When cubic RuGe (space group Pm-3m) is calculated with GGA-PBEsol, the linear CTE α_avg (300 K) is 9.621 ppm/K, the macroscopic Grüneisen parameter at 300 K is 2.362, the constant-pressure heat capacity (Cp) at 300 K is 48.02 J/(mol K) and the S at 298.15 K is 60.84 J/(mol K).

We ran r2SCAN meta-GGA on tetragonal LaSc2Al (space group P4/mmm) and found that its energy above the hull (EAH) is 81 meV/atom, its cohesive energy of the solid is 4.10 eV per atom, its density of states at the Fermi energy is 0.73 per eV per atom, its bare Sommerfeld coefficient is 6.88 mJ/(mol K²) and its mass per unit volume is 4.26 g/cc.

When orthorhombic PdPt14Sb (space group Cmmm) is calculated with r2SCAN meta-GGA, the energy above the hull (EAH) is 18 meV/atom, the cohesive energy of the solid is 5.45 eV per atom, the density of states at the Fermi energy is 1.05 per eV per atom, the bare Sommerfeld coefficient is 39.4 mJ/(mol K²), the mass per unit volume is 19.5 g/cc and the spin-orbit-corrected formation energy per atom is -0.045 eV per atom.

When tetragonal Hf3RuZn2 (space group P4/mmm) is calculated with r2SCAN meta-GGA, the energy above the hull (EAH) is 23 meV/atom, the cohesive energy of the solid is 5.15 eV per atom, the density of states at the Fermi energy is 0.22 per eV per atom, the bare Sommerfeld coefficient is 3.06 mJ/(mol K²), the mass per unit volume is 12.21 g/cc and the spin-orbit-corrected formation energy per atom is -0.433 eV per atom.

We ran r2SCAN meta-GGA on rhombohedral CuSn2SeS3 (space group R-3m) and found that its energy above the hull (EAH) is 50 meV/atom, its cohesive energy of the solid is 3.52 eV per atom, its density of states at the Fermi energy is 0.39 per eV per atom, its bare Sommerfeld coefficient is 6.44 mJ/(mol K²), its mass per unit volume is 5.12 g/cc and its spin-orbit-corrected formation energy per atom is -0.402 eV per atom.

We ran r2SCAN meta-GGA on monoclinic ZnSiAsP (space group Cc) and found that its 50 K vibrational entropy is 8.8 J/(mol K), its 100 K vibrational entropy is 30.4 J/(mol K), its 200 K vibrational entropy is 72.0 J/(mol K), its 298 K vibrational entropy is 104.4 J/(mol K), its 600 K vibrational entropy is 168.8 J/(mol K) and its 1000 K vibrational entropy is 218.8 J/(mol K).

We ran r2SCAN meta-GGA on tetragonal ZnIn9Bi2 (space group P4/mmm) and found that its energy above the hull (EAH) is 84 meV/atom, its cohesive energy of the solid is 2.25 eV per atom, its density of states at the Fermi energy is 0.45 per eV per atom, its bare Sommerfeld coefficient is 12.8 mJ/(mol K²), its mass per unit volume is 7.83 g/cc and its spin-orbit-corrected formation energy per atom is 0.044 eV per atom.

We ran r2SCAN meta-GGA on CeRh2 (space group Fd-3m) and found that its energy above the hull (EAH) is 19 meV/atom, its cohesive energy of the solid is 5.70 eV per atom, its density of states at the Fermi energy is 1.24 per eV per atom, its bare Sommerfeld coefficient is 8.73 mJ/(mol K²) and its mass per unit volume is 10.64 g/cc. In experiments on it, the Sommerfeld coefficient is 20.01 mJ/(mol K²) (at a low temperature).

We ran r2SCAN meta-GGA on tetragonal ZrMnGe2 (space group P4/nmm) and found that its energy above the hull (EAH) is 5 meV/atom, its cohesive energy of the solid is 4.71 eV per atom, its density of states at the Fermi energy is 0.36 per eV per atom, its bare Sommerfeld coefficient is 3.36 mJ/(mol K²) and its mass per unit volume is 7.02 g/cc.

When cubic HfCoRuAl (space group F-43m) is calculated with r2SCAN meta-GGA, the energy above the hull (EAH) is 25 meV/atom, the cohesive energy of the solid is 5.92 eV per atom, the density of states at the Fermi energy is 0.02 per eV per atom, the bare Sommerfeld coefficient is 0.20 mJ/(mol K²), the mass per unit volume is 10.63 g/cc and the spin-orbit-corrected formation energy per atom is -0.682 eV per atom.

When triclinic V2S3 (space group P-1) is calculated with r2SCAN meta-GGA, the energy above the hull (EAH) is 18 meV/atom, the cohesive energy of the solid is 4.86 eV per atom, the density of states at the Fermi energy is 0.26 per eV per atom, the bare Sommerfeld coefficient is 3.10 mJ/(mol K²) and the mass per unit volume is 3.82 g/cc. In the lab, V2S3 (phase not stated) shows a density of 4.7 g/cm³ (288 to 298 K).

We ran r2SCAN+rVV10 on monoclinic La2CuTe4 (space group P2_1) and found that its energy above the hull (EAH) is 39 meV/atom, its cohesive energy of the solid is 4.60 eV per atom, its density of states at the Fermi energy is 0.07 per eV per atom, its bare Sommerfeld coefficient is 1.19 mJ/(mol K²), its mass per unit volume is 6.69 g/cc and its spin-orbit-corrected formation energy per atom is -1.362 eV per atom. In experiments on Cu0.5LaTe2 (alloy, orthorhombic, Pbcm), the density is 6.84 g/cm³ (X-ray density).

When rhombohedral Ba3Te (space group R-3m) is calculated with r2SCAN+rVV10, the energy above the hull (EAH) is 85 meV/atom, the cohesive energy of the solid is 3.27 eV per atom, the density of states at the Fermi energy is 0.89 per eV per atom, the bare Sommerfeld coefficient is 8.36 mJ/(mol K²), the mass per unit volume is 3.84 g/cc and the spin-orbit-corrected formation energy per atom is -0.969 eV per atom.

We ran r2SCAN meta-GGA on orthorhombic YAg4Si2 (space group Cmmm) and found that its energy above the hull (EAH) is 25 meV/atom, its cohesive energy of the solid is 3.84 eV per atom, its density of states at the Fermi energy is 0.29 per eV per atom, its bare Sommerfeld coefficient is 4.76 mJ/(mol K²) and its mass per unit volume is 7.57 g/cc.

When CaZrS3 (space group Pnma) is calculated with r2SCAN meta-GGA, the heat capacity Cv at 50 K is 22.5 J/(mol K), the heat capacity Cv at 100 K is 63.5 J/(mol K), the heat capacity Cv at 200 K is 102.0 J/(mol K), the heat capacity Cv at 298 K is 113.5 J/(mol K), the heat capacity Cv at 600 K is 122.0 J/(mol K) and the heat capacity Cv at 1000 K is 123.5 J/(mol K).

We ran r2SCAN meta-GGA on cubic MgCd3O4 (space group P-43m) and found that its heat capacity Cv at 50 K is 44.8 J/(mol K), its heat capacity Cv at 100 K is 80.0 J/(mol K), its heat capacity Cv at 200 K is 135.2 J/(mol K), its heat capacity Cv at 298 K is 164.0 J/(mol K), its heat capacity Cv at 600 K is 188.8 J/(mol K) and its heat capacity Cv at 1000 K is 196.0 J/(mol K).

When hexagonal TiAs (space group P6_3/mmc) (+3% uniaxial strain along [11-20]) is calculated with PBEsol+DMFT, the γ is 2.604 mJ/(mol K²).

We ran PBEsol+DMFT on anti-rutile Ti2N (-1.2% biaxial strain in the (100) plane) and found that its γ is 4.398 mJ/(mol K²).

When orthorhombic IrO(AsO4) (space group P2_12_12_1) is calculated with PET-MAD, harmonic, on a structure that the potential relaxed and DFT didn't, the edge ratio ν_high/ν_low of the lowest-lying vibrational band gap predicted by an ML potential (1 for a gapless spectrum) is 1.03, the zero-point vibrational energy (ZPVE) from a machine-learning interatomic potential is 74.0 meV/atom and the vibrational entropy at 298 K by a learned potential is 130.9 J/(mol K).

We ran PBEsol+DMFT on cubic CoGe (space group F-43m) and found that its γ is 3.556 mJ/(mol K²).

When hexagonal ScTe (space group P-6m2) is calculated with GGA-PBEsol, the S at 298.15 K is 73.80 J/(mol K).

We ran r2SCAN meta-GGA on cubic TiVRuSn (space group F-43m) and found that its energy above the hull (EAH) is 0.0 meV/atom, its cohesive energy of the solid is 5.22 eV per atom, its density of states at the Fermi energy is 0.04 per eV per atom, its bare Sommerfeld coefficient is 0.36 mJ/(mol K²), its mass per unit volume is 8.31 g/cc and its spin-orbit-corrected formation energy per atom is -0.487 eV per atom.

When Co2Pt (space group P-3m1) is calculated with PBEsol+DMFT, the γ is 53.91 mJ/(mol K²).

When tetragonal CaAg2Ga2 (space group P4/nmm) is calculated with r2SCAN meta-GGA, the energy above the hull (EAH) is 76 meV/atom, the cohesive energy of the solid is 2.98 eV per atom, the density of states at the Fermi energy is 0.44 per eV per atom, the bare Sommerfeld coefficient is 5.20 mJ/(mol K²) and the mass per unit volume is 6.40 g/cc.